Simulation summary

ZnGa4Se5 [P-3m1] was studied in r2SCAN with independent particles and HSE06's gap, where its variation of the optical absorption onset with polarisation equals 1.40 eV, its IPA optical dielectric constant equals 7.22, its theoretical maximum solar cell efficiency for a film 500 nm thick equals 22.7 % and its abs. coeff. (589 nm) equals 1.35 per μm.

Within strained cells' levels (r2SCAN, without spin-orbit coupling), spinel AgIn5S8 is found to have a hole deformation potential of 1.5 eV.

Zr on Nd's site in BaNdGaO4 [P212121] was studied in hybrid DFT (HSE06) (remark: 4f levels left out), where its (+/-) CTL above the VBM equals 4.11 eV and its (+/-) CTL below the CBM equals 1.37 eV.

Experimentally, K2SnCl6 (Fm-3m) has a highest zone-centre phonon of 322 cm⁻¹ (powder, Raman spectroscopy). Within r2SCAN+rVV10, tetragonal K2SnCl6 (remark: has imaginary modes; without LO-TO splitting) is found to have a highest Γ-point phonon frequency of 315 cm-1.